First-principles data

C2/m Pt3Si(10-1) on P21/c La2Si2O7(011) was studied in r2SCAN+rVV10, where its d_min (film–substrate) equals 1.66 Å and its dipole potential step across the interface equals 2.64 eV.
Within r2SCAN, B1 Ru2 Si2 Y2 (#12) is found to have a density of states at the Fermi level of 0.35 per eV per atom.
Within r2SCAN+rVV10, glassy Al₁₇.₄Si₁₃.₈Hf₅.₁O₆₃.₈ (remark: a learned potential made the glass) is found to have a gravimetric density of 3.651 g/cm^3, a tensile modulus of 99.497 GPa, an average cation coordination of 4.441, an average bond length of 1.789 Å and an energy of formation from the elements of -3.157 eV atom⁻¹.
Within r2SCAN, Ba1 Hf3 N4 (#194) is found to have an unscreened Drude plasma energy of 5.08 eV, a smallest principal Drude plasma energy ħω_p of 4.28 eV, an energy of the lowest plasmon mode of 2.30 eV, a photon-energy span of the clear window above the plasmon of 0.34 eV, a −ε1/ε2 at 633 nm of 2.0 and a solar absorptance at zero transmittance of 41 %.
Nb2 Ta1 Ti1 (#123) was studied in r2SCAN, where its main component Vzz of the EFG tensor at Ti equals 0.10 ×10²¹ V/m², its η of the EFG at Ti equals 0.00, its magnitude of e²qQ/h at the Ti site equals 0.571 MHz, its highest Ti NQR frequency equals 0.122 MHz, its main component Vzz of the EFG tensor at Ta equals 2.23 ×10²¹ V/m² and its η of the EFG at Ta equals 0.00.
Within r2SCAN, Sc4Se3S (Cmmm) is found to have an absorption cross section per particle volume (C_abs/V) for a small sphere immersed in water, 400 to 700 nm of 36 μm²/μm³ and an absorption cross section per particle volume (C_abs/V) for a small sphere immersed in water, 700 to 1350 nm of 8.2 μm²/μm³.
Bi3 La1 S6 (#11) (at 300 K) was studied in r2SCAN+rVV10, where its upper cut-off frequency enclosing 50% of the integrated spectral thermal conductivity κ(ω) equals 32 1/cm and its upper cut-off frequency enclosing 90% of the integrated spectral thermal conductivity κ(ω) equals 104 1/cm.
A palladium self-interstitial (Pdᵢ) in O5 Pd1 Se2 (#15) (in equilibrium with the phases into which the crystal would decompose) was studied in r2SCAN+rVV10 with HSE06 band edges, where its formation energy ΔEf with the Fermi level at the center of the bandgap equals 2.46 eV.
Ga2 In2 O7 Zn1 (#186) was studied in r2SCAN, where its magnetic moment per atom equals 0.0 μB per atom.
Within r2SCAN+rVV10, P42/mnm SnO2(110) on Pm-3m CsHgF3(100), fit 2 is found to have a work per unit area to separate the interface into two free surfaces of 1.58 J m-2, a d_min (film–substrate) of 2.04 Å and a dipole potential step across the interface of 2.05 eV.
calcium thiogallate (#166) was studied in ensemble Monte Carlo (on r2SCAN's valleys corrected by HSE06), where its average electron transit velocity for the first 50 nm traveled in a 100 kV/cm field equals 1.71 10⁷ cm/s and its drift velocity of electrons in an electric field of 100 kV/cm equals 1.79 10⁷ cm/s.
Within LDA, sulvanite copper niobium sulfide is found to have a length of lattice vector a of 5.349 Å. In the lab, Cu3NbS4 (P-43m) shows a = 5.501 Å (powder XRD).
Mg6Zn2Al (Immm) was studied in r2SCAN, where its interband contribution to ε2 at 0.5 eV equals 141, its interband contribution to ε2 at 0.75 eV equals 99, its interband contribution to ε2 at 1 eV equals 73, its interband contribution to ε2 at 1.25 eV equals 52, its interband contribution to ε2 at 1.5 eV equals 41 and its interband contribution to ε2 at 2 eV equals 18.
S3 Y1 Yb1 (#63) was studied in r2SCAN, where its magnetic moment per atom equals 0.0 μB per atom.
Within r2SCAN, Hf2 O1 Zr1 (#9) is found to have a volumetric mass density of 11.06 g/cm^3, an energy relative to the most stable decomposition products of 6 meV/atom, a cohesive energy per atom of 6.79 eV atom⁻¹ and a total DOS at the Fermi energy of 0.27 per eV per atom.
Ga7 In6 (#166) was studied in r2SCAN, where its mean In Bader volume equals 24.6 Å^3 and its mean Ga Bader volume equals 19.7 Å^3.
Within r2SCAN, Ag1 N1 Ni1 Sr2 (#123) is found to have a real relative permittivity (n² − k²) at 633 nm of 0.53 and an imaginary part of the dielectric constant at a wavelength of 633 nm of 10.
Within r2SCAN, Ca2 Cl3 O2 (#12) is found to have a minimum optical phonon frequency ω_min at the Γ point (imaginary modes negative) of 90.80 1/cm.
Within r2SCAN+U, the (1 0 1̄) facet of Ag1 Mo3 O14 P2 (#11) (outermost layer O, subsurface MoO₃) is found to have a local moment on the molybdenum atoms nearest the surface of 0.41 μB.
Au3 Na2 Si2 (#12) was studied in r2SCAN, where its interband contribution to ε2 at 3 eV equals 11 and its interband contribution to ε2 at 5 eV equals 5.4.
Within r2SCAN, In3 Ir2 (#71) (remark: metallic, and in good metals electrons carry most of the heat) is found to have a ratio of bulk to shear moduli (K/G) of 2.84, a P-wave velocity VP of 4.05 km s⁻¹, a shear wave velocity of 1.98 km s⁻¹, an average sound velocity of 2.23 km s⁻¹, a Debye characteristic temperature of 248 K and a lower limit of lattice thermal conductivity of 0.62 W/(m K).
Within r2SCAN, VCo2Zn (Fm-3m) is found to have a G of 108 GPa, a tensile modulus of 271 GPa, a Poisson's ratio (μ) of 0.26, a volumetric mass density of 8.34 g/cm^3, a bulk modulus B of 187 GPa and a universal anisotropy factor AU of 0.60.
Within r2SCAN, Ga2 La1 Pd4 Y2 (#12) is found to have a ρλ along the worst axis of 23.1 ×10⁻¹⁶ Ω m².
Ag1 Au1 Cu1 (#11) was studied in r2SCAN, where its mean Bader charge on copper atoms equals 0.27 e, its mean Bader charge on silver atoms equals 0.11 e and its mean Bader charge on gold atoms equals -0.38 e.
Within HSE06, CuIr2O6 (P321) is found to have a theoretical band gap in one spin channel of 1.31 eV.
Bi1 Mg1 Pd6 (#123) was studied in PBEsol+SOC, where its bulk resistivity at room temperature equals 25 μΩ·cm.
Within r2SCAN+D3(BJ)-ATM, B1 Ba1 F1 O3 Zn1 (#174) (+3% biaxial strain in the (11-20) plane) (remark: without LO-TO splitting) is found to have a top zone-centre optical mode of 1244 1/cm.
Within r2SCAN+rVV10, the (0 1 0) facet of Ca1 Sb2 Sr2 (#72) is found to have a surface energy γ of 0.5 J m-2.
Within r2SCAN, the (112̄0) facet of B1 Hf5 Sb3 (#193) is found to have a surface energy γ of 1.2 J m-2.
O7 Rb6 Si2 (#14) was studied in r2SCAN, where its elastic stiffness C46 equals 1.4 GPa.
AlV4S8 (F-43m) was studied in rVV10, where its enthalpy of formation equals -1.0 eV atom⁻¹.
Within r2SCAN, Cu1 Mg2 Pt3 Si4 (#115) is found to have a ρλ along the worst axis of 13.0 ×10⁻¹⁶ Ω m².